Simulation summary

Compound; Space group; System; Method; Result; observed
ScGaAlN₃; Imm2; 7.5 GPa; DD-r²SCANH; calculated smallest direct gap 3.675 eV; -
(010) ordered AlAs₀.₅Sb₀.₅ surface; Pmc2₁; thickness t = 21.7 Å; DFT (LDA); calculated smallest direct gap 0.688 eV; -
CS₂; Cmce; biaxial ε∥ = +3%, (010) plane; DSH; calculated smallest direct gap 6.138 eV; -
Ba₂Ag₂HfSe₄S; Cm; -; DFT-HSE06; calculated smallest direct gap 1.233 eV; -
Sb₄SSe₃Te₂; R3m; biaxial ε∥ = -3%, (0001) plane; DFT (LDA); calculated smallest direct gap 0.483 eV; -
Mg₃Cd₂ZnTe₆; P3m1; -; HISS; calculated smallest direct gap 2.271 eV; -
tetragonal SiS₂; -; -; HSE06+D3(BJ); calculated smallest direct gap 4.157 eV; -
SrBi₂ZrO₆; R3̄; same cell size and shape as CaBi₂ZrO₆; DFT-r2SCAN; calculated smallest direct gap 2.852 eV; -
BeHg2Zn2Se5; I-4m2; -1.2% uniaxial strain along [100]; DFT-HSE06; "calculated smallest direct gap 1.308 eV; energy relative to the unstrained cell 0.753 meV/atom; uniaxial stress, positive in tension -0.838 GPa"; -
Ga₂O₃; R3m; -; GW (G0W0@PBE); calculated smallest direct gap 3.512 eV; Ga2O3 (β, C2/m): smallest direct gap = 4.9 eV (ARPES)
ordered Hg₀.₇₅Cd₀.₂₅Te; P4̄3m; -; DFT-HSE06; calculated smallest direct gap 0.300 eV; -
SrAl₂O₄; C2; biaxial ε∥ = -1.5%, (010) plane; DFT-HSE06; calculated smallest direct gap 6.129 eV; unstrained SrAl2O4 (P21): optical gap = 6.5 eV (onset of fundamental absorption in VUV spectra)
V₂Se₅; Pmmn; -; B3PW91; "calculated smallest direct gap 1.485 eV; median energy of the optical transitions 3.400 eV"; -
Ba₃Lu₄O₉; R3; biaxial ε∥ = +1.2%, (101̄0) plane; DFT-HSE06; calculated smallest direct gap 4.939 eV; unstrained Ba3Lu4O9 (R3): band gap = 5.64 eV (powder, diffuse reflectance)
ordered Cd₀.₂₅Zn₀.₇₅Se; P4̄m2; biaxial ε∥ = -1.5%, (110) plane; GLLB-SC; calculated smallest direct gap 1.853 eV; Cd0.25Zn0.75Se (alloy, F-43m): band gap = 2.46 eV (film, 15 K, photoluminescence)
C18H4Cl4N4S4; P-1; -; HSE06+D3(BJ); calculated smallest direct gap 1.994 eV; -
TaIrGe; F-43m; on the lattice of TaIrSi; WC; calculated smallest direct gap 1.595 eV; -
scheelite-type NaO₄I; -; biaxial ε∥ = +1%, (001) plane; DFT-r2SCAN; calculated smallest direct gap 2.517 eV; -
Hf₃SnO₈; Cmmm; -; evGW0@r²SCAN; calculated smallest direct gap 3.766 eV; -
RbScTe₂; R3̄m; [11̄00] axis strained by +1%, remaining dimensions unchanged; DFT-HSE06; calculated smallest direct gap 2.251 eV; -
Pb2Mg2S3Se; Pmm2; -; GW (G0W0@r²SCAN); calculated smallest direct gap 1.723 eV; -
CsYS₂; R3̄m; -; r²SCAN50; calculated smallest direct gap 6.230 eV; -
ZnAlPS; R3m; -; DFT-HSE06; "calculated smallest direct gap 3.078 eV; hole mass (harmonic mean over directions) 0.371 m_e"; -
InSe; C2/m; biaxial ε∥ = -1.5%, (100) plane; HSE06+D3; calculated smallest direct gap 2.127 eV; unstrained InSe (rhombohedral, R3m): smallest direct gap = 1.35 eV